| Formula | Symmetry | System | Functional | Remark | Result | experiment |
|---|---|---|---|---|---|---|
| Cs2AgSbTe4 | I-42m | - | r2SCAN+rVV10 | - | formation energy -0.57 eV/atom | - |
| Th3SnGe | Cmmm | - | DFT (r2SCAN) | - | net magnetic moment μ 0.00 μB/atom | - |
| Be | Pnma | - | DFT (r2SCAN) | - | shear modulus μ 125 GPa; Young's modulus E 280 GPa | Be (P63/mmc): shear modulus = 138 GPa (polycrystal, commercial sheet); Be (hcp, P63/mmc): Young's modulus = 293 GPa |
| pentafluorophosphorane | P6_3/mmc | - | hybrid DFT (HSE06) | - | calculated direct gap E_g^dir 10.08 eV | - |
| Rb2MgGeBr6 | P2_1/c | - | hybrid DFT (HSE06) | - | calculated direct gap E_g^dir 4.00 eV | - |
| FeCrO2(OH)2 | Cc | - | r2SCAN+U | - | ρ 4.46 g/cm3; energy relative to the most stable decomposition products 8 meV atom⁻¹ | - |
| silver indium ditelluride | I-42d | element: Ag | PET-OMAD, harmonic (on a structure that the potential relaxed and DFT didn't) | - | MLIP-predicted lowest ω_opt(Γ) (< 0 if imaginary) 32 cm^-1; MLIP highest zone-center phonon frequency without the non-analytical correction 166 cm^-1; lowest phonon frequency at cell-doubling wavevectors from a machine-learning potential (negative if imaginary) 29 cm^-1; frequency of the most unstable phonon mode with a machine-learned interatomic potential (negative, or 0 if all modes are stable) 0 cm^-1; upper limit of the phonon spectrum predicted by an ML potential 173 cm^-1; mean phonon frequency ⟨ω⟩ (MLIP) 104 cm^-1 | highest zone-centre phonon = 168 cm⁻¹ (far-infrared reflectivity) |
| Rb2Pt3Te4 | Fmmm | - | r2SCAN+rVV10 | - | shear modulus μ 9.2 GPa; Young's modulus E 24.4 GPa | - |
| hexagonal trisodium antimonide | P6_3/mmc | - | BLYP+D3(BJ) | - | m_e* 0.10 mₑ | - |
| MgNi2Sn | Fm-3m | - | r2SCAN+SOC | - | calculated band gap 0.00 eV | - |
| NbWAlC | P6_3mc | - | DFT (PBEsol) | - | V/N 13.7 Å3/atom | - |
| MgMoO3 | Cc | - | r2SCAN+U | - | maximum local magnetic moment 1.13 μB; J_s 0.43 T; ferromagnetic stabilization energy relative to the lowest competing magnetic order 1.9 meV per magnetic atom | - |
| Ca2PtGe3 | P6/mmm | - | DFT (r2SCAN) | - | calculated band gap 0.00 eV | - |
| BiSbSe2Te | P2/m | 2D slab, 1-layer | PET-OMat-S+D3(BJ) (machine-learned potential) | - | cleavage energy E_cl 0.36 J/m2 | - |
| gittinsite (CaZrSi2O7) | - | - | DFT (PBE) | - | calculated band gap 4.74 eV | - |
| CaZn5 | P6/mmm | - | DFT (PBEsol) | doubtful | ⟨d_NN⟩ 2.656 Å | - |